First-principles data

AlCoSi [F-43m] | r2SCAN | density: 4.67 g/cm³ | energy above competing phases: 106 meV/atom | cohesive energy: 4.65 eV/atom | states at Fermi level: 0.62 per eV per atom
BiF5 [I4/m] | HSE06 (remark: without LO-TO splitting) | top optical phonon: 621 cm-1; vs lab value: highest zone-centre phonon 618 cm⁻¹ (powder, 293 K, infrared spectroscopy)
rutile lead dioxide | LAK | volume: 14.6 Å³/atom; vs lab value: volume 13.87 Å³/atom (diffraction)
K2CoCl2F4 [C2/m] | r²SCAN+U | density: 2.83 g/cm³ | energy above competing phases: 127 meV/atom
AlBMo MAB phase, wavelength: 250, thickness: 10 | PBEsol | least plasma energy over polarisations: 1.83 eV | ratio of the second-greatest to the greatest of the three principal plasma energies: 0.72 | reflectance at 250 nm: 57 % | plasmonic quality −ε1/ε2 at 250 nm: 0.22 | lightness L*: 75 | redness a*: -2
Li2CdAl2Te5 [P3m1] | HSEsol | net moment: 0.00 μB/atom
I2La2Te [R-3m] | r²SCAN+rVV10 | volume: 38.6 Å³/atom
BaMg3S4 [Pm-3m] | r2SCAN (remark: doubtful: it includes the strain energy of another functional's geometry) | energy of mixing from MgS and BaS in the Fm-3m structure: 382.7 meV/atom
RbAuTe [P63/mmc] | PET-OMAD-S (machine-learned potential) (remark: without LO-TO splitting) | top optical phonon: 128 cm-1
AgNiF3 [Imm2] | r²SCAN+U | energy of formation: -1.85 eV/atom
tetragonal palladium oxide | PBE | lowest optical phonon at the zone centre (negative if imaginary): 148.2 cm⁻¹
LiPdAl2 [Fm-3m] | r2SCAN | volume: 14.0 Å³/atom; vs lab value: volume 13.81 Å³/atom (diffraction)
Ca2IrMnSi2 [P4/nmm] | r2SCAN | density: 5.28 g/cm³ | energy above competing phases: 22 meV/atom | cohesive energy: 4.67 eV/atom | states at Fermi level: 0.29 per eV per atom
BiS3Sb [P21/m] | HSE06 | calculated band gap: 1.27 eV
La2ZnZrO6 [P21/c] | r2SCAN | volume: 13.4 Å³/atom
Au2PtSc3 [P-3m1] | r2SCAN | density of states within about 0.4 eV of the Fermi level: 0.624 states/eV per atom
B2Li7 [P-6m2] | r2SCAN | phonon-limited resistivity at 300 K: 12.9 μΩ cm
wurtzite BP [P63mc] | r2SCAN | density: 2.981 g/cm³ | mean distance to the nearest neighbour: 1.957 Å | lattice constant a: 3.188 Å | lattice constant c: 5.290 Å | shortest distance from B to another atom: 1.957 Å; vs lab value: BP (sphalerite, F-43m): density 2.97 g/cm³ (theoretical (X-ray) density)
cubic Laves phase Rh2Sr | PBE | volume: 19.4 Å³/atom
vacancy-ordered double perovskite rubidium hexachlorostannate, at 1.5 GPa | PET-OMat-S (machine-learned potential) | volume: 28.5 Å³/atom; vs lab value: Rb2SnCl6 (Fm-3m) at ambient pressure: volume 28.94 Å³/atom (diffraction)
3R-NbS2 [R3m] | r²SCAN+D4 | density: 4.35 g/cm³ | states at Fermi level: 0.53 per eV per atom; vs lab value: density 4.4 g/cm³ (rhombohedral, 298 K)
SSe3SiSr2 [P21] | r2SCAN | energy of formation: -1.67 eV/atom
Ba paired with O in Al1Ga17In18N36 of 4 nm thickness | VASP (PBE+U) | level above the valence edge: 0.6305 eV | barrier to electron capture: 0.257 eV | log10 of the SRH lifetime: -7.60 s
AlFe3H4O8 [Pm] | r²SCAN+U | energy of formation: -1.75 eV/atom